Calculated properties

[WC] ZrNbC₂ (space group P4/mmm, #123): calculated bandgap energy = 0.00 eV
[revPBE] alpha-lithium aluminate(112̄0) surface (space group R3̄m, #166), 4.2 Å thick film: calculated direct gap E_g,dir = 2.571 eV
[r2SCAN] Pb₃BrF₅ (space group R3m, #160): mass per unit volume = 7.74 g/cc, energy relative to competing phases = 54 meV atom⁻¹, cohesive energy = 3.83 eV/atom
[r2SCAN] SrMg₄Al (space group P6̄m2, #187): average DOS within approximately ±0.4 eV of the Fermi level = 0.379 states/eV per atom
[PET-OMat-S (machine-learned potential)] IrRhCu₂ (space group P3m1, #156): elastic stiffness c44 = 67.80 GPa, Poisson's ratio (Hill) = 0.304, longitudinal acoustic velocity (polycrystalline average) = 4.947 km s⁻¹, S-wave velocity of the polycrystalline material = 2.625 km s⁻¹, Debye temperature from elastic constants = 368.4 K
[PET-OMAD-S (machine-learned potential)] stishovite (SiO2) (space group P42/mnm): elastic stiffness c44 = 236.2 GPa, highest Γ-point phonon frequency of the simulation cell = 911.3 cm-1, Poisson's ratio (Hill) = 0.208, longitudinal acoustic velocity (polycrystalline average) = 11.43 km s⁻¹, S-wave velocity of the polycrystalline material = 6.936 km s⁻¹, Debye temperature from elastic constants = 1147 K [measured: C44 = 252 GPa (stishovite (rutile structure), 298 K), Poisson's ratio = 0.217 (stishovite), longitudinal speed of sound = 11.78 km/s (polycrystal, ultrasonic), transverse speed of sound = 7.16 km/s (stishovite, 300 K), Debye temperature = 1217 K (stishovite, 298 K, from elastic constants, from room-temperature elastic moduli)]
[LDA] L12 scandium trialuminide, -4.5% equibiaxial strain in (110), other strain components zero: calculated bandgap energy = 0.00 eV
[r2SCAN] TlGaCr₂O₈ (space group C2/m, #12): magnetization M = 0.00 μB per atom